We ran r2SCAN + SOC on hole carriers in La3Zn3Ge2SbO14 (P321) (remark: The holes are so heavy that they may hop rather than move in bands, which the calculation assumes) and found that its highest power factor over relaxation time (300 K) is 9.8 ×10¹⁰ W/(m K² s), its highest power factor over relaxation time (600 K) is 13 ×10¹⁰ W/(m K² s) and its highest power factor over relaxation time (900 K) is 14 ×10¹⁰ W/(m K² s). We ran r2SCAN on a-Al2O3 covered by crystalline Nb3TaN4, with 4.5 interfacial O atoms per nm² (remark: a learned potential made the glass; this method failed its lab check) and found that its effective work function is 5.268 eV. When Y2CrAgC (P4/mmm) is calculated with r2SCAN, the formation energy is -0.31 eV/atom. When RbMnZrS3 (Cmcm) is calculated with r2SCAN, the band centre from the Fermi level (filled shells, S 3p) is -4.24 eV. We ran r2SCAN on VNiAl (Cmcm) and found that its colour CIELAB (L*) is 78, its colour CIELAB (a*) is -2, its colour CIELAB (b*) is 4 and its colour CIELAB (C*) is 4. We ran LDA on Re2MoTe6 (P-6m2) and found that its volume is 25.1 Å³/atom. We ran r2SCAN on D019 MoCo3 and found that its states at the Fermi level per eV per atom of its element (Mo 4d) is 0.43 and its states at the Fermi level per eV per atom of its element (Co 3d) is 0.70. When Al2CS (P-4m2) is calculated with r2SCAN + SOC (remark: The undoped crystal's own electrons and holes change the coefficient by 10 μV/K or more up to 10¹⁸ per cm³ at 900 K, and the second set's often at heavier doping and lower temperature too. Those values hang on the gap, and on giving electrons and holes the same relaxation time. r2SCAN usually makes a gap too narrow. HSE06 gives these bands a gap of 1.18 eV), the undoped Seebeck coefficient (a, 600 K) is -412 μV/K, the undoped Seebeck coefficient (a, 900 K) is -246 μV/K, the undoped Seebeck coefficient (c, 600 K) is -259 μV/K and the undoped Seebeck coefficient (c, 900 K) is -209 μV/K. We ran PBE+U on Mn2ZnAs2 (P-3m1) and found that its lattice constant a is 4.233 Å and its lattice constant c is 6.583 Å. Experimentally, it has a = 4.099, c = 6.572 Å (diffraction). When low-temperature monoclinic BaBiO3 (P21/c) (+3.6% shear, axes [010] and [100]) is calculated with PBEsol (remark: doubtful: the gap is so narrow that the bands may be crossed or inverted), the calculated band gap is 0.02 eV. We ran HSE06 on LaNiGa(11-20) surface (P63/mmc) (6.4-Å-thick slab) and found that its work function is 3.34 eV. When GdPt2Sn (P63/mmc) is calculated with r2SCAN, the mean Bader basin volume (Gd) is 16.4 Å³, the mean Bader basin volume (Pt) is 23.1 Å³ and the mean Bader basin volume (Sn) is 19.3 Å³. We ran r2SCAN on Hf4FeP (P4/mcc) and found that its states at the Fermi level is 0.69 per eV per atom. We ran r2SCAN on LaRuZn11 (C2/m) and found that its width of hyperbolic range is 0.00 eV and its mean interband ε2 from 800 to 2500 nm is 51. When LaEuGa3O7 (Cmm2) is calculated with r2SCAN, the field gradient Vzz (La) is -20.2 ×10²¹ V/m², the field gradient's asymmetry (La) is 0.03, the quadrupole coupling size (La) is 100 MHz, the highest NQR line (La) is 21.5 MHz, the field gradient Vzz (Eu) is -17.8 ×10²¹ V/m² and the field gradient's asymmetry (Eu) is 0.24. When SrMg4Zn (Pmma) is calculated with r2SCAN (remark: metallic, and in good metals electrons carry most of the heat), the bulk over shear modulus is 1.88, the longitudinal sound speed is 4.61 km/s, the transverse sound speed is 2.57 km/s, the mean sound speed is 2.86 km/s, the Debye temperature is 290 K and the minimum lattice thermal conductivity is 0.63 W/(m K). When RbZn4P2Bi (R-3m) is calculated with PBEsol, the density of states within about 0.2 eV of the Fermi level is 0.176 states/eV per atom. When Ca2Cu2HfS5 (C2/m) is calculated with r2SCAN, the mean Bader charge (Ca) is 1.54 e, the mean Bader charge (Cu) is 0.47 e, the mean Bader charge (Hf) is 2.22 e and the mean Bader charge (S) is -1.25 e. When AlBN2 (Cm) is calculated with rev-vdW-DF2, the lowest optical phonon at the zone centre (negative if imaginary) is 241.6 cm⁻¹, the mean lattice thermal conductivity at 300 K is 191.0 W/(m K) and the mean lattice thermal conductivity at 300 K with a single isotope of each element is 197.0 W/(m K). When K4BeBi2 (R-3m) is calculated with r2SCAN shifted to the HSE06 gap + SOC, the refractive index at 589 nm (across c) is 2.65 and the refractive index at 589 nm (along c) is 3.38. We ran r2SCAN on Zr6TaRh5 (Immm) and found that its resistivity times mean free path along worst axis is 17.2 ×10⁻¹⁶ Ω m². When a-Se40Te38Ge22 is calculated with r2SCAN+rVV10 (remark: a learned potential made the glass), the density is 4.785 g/cm³, the Young's modulus is 16.493 GPa, the mean coordination is 2.477, the mean bond length is 2.518 Å and the formation energy is -0.073 eV/atom. We ran r2SCAN on Sc4CuAg3 (P4/mmm) and found that its states at the Fermi level is 0.67 per eV per atom. When HfVFe (Imma) is calculated with r2SCAN, the reflectance (450 nm) is 56 %, the reflectance (550 nm) is 61 %, the reflectance (633 nm) is 63 % and the reflectance (650 nm) is 63 %. When LiTlZnBr4 (P21/m) is calculated with r2SCAN shifted to the HSE06 gap + SOC, the refractive index at long wavelengths is 1.95, the electronic permittivity is 3.82, the refractive index at 589 nm is 2.01, the birefringence at long wavelengths is 0.080, the birefringence at 589 nm is 0.094 and the Abbe number is 23. We ran r2SCAN+rVV10 on Bi4SnTe7 (P-3m1) and found that its volume is 34.4 Å³/atom. We ran r2SCAN+rVV10 on Cs4PuCl7 (C2/m) and found that its sizes of spin moments (with spin-orbit coupling, Pu) is 4.51 μB and its net spin moment (with spin-orbit coupling) is 4.86 μB per formula unit. When CsCoS2 (Immm) (-2.25% biaxial strain in the (100) plane, other dimensions held) is calculated with PBEsol, the net magnetic moment is 0.14 μB/atom. When BaMnRhO6 (P312) is calculated with r2SCAN, the Curie temperature is 303 K. When P42/mnm MgF2(100) on I4/mmm K2HgO2(101), fit 2 is calculated with r2SCAN+rVV10 with HSE06 band edges, the valence offset (film less substrate) is -6.98 eV and the conduction offset (film less substrate) is -0.637 eV. We ran HSE06 on Ru5Cu3 (Amm2) and found that its formation energy is 0.35 eV/atom. We ran r2SCAN on hexagonal LiBH4 (P63mc) and found that its electron mass (in the ab plane) is 0.88 m_e and its electron mass (along c) is 2.2 m_e.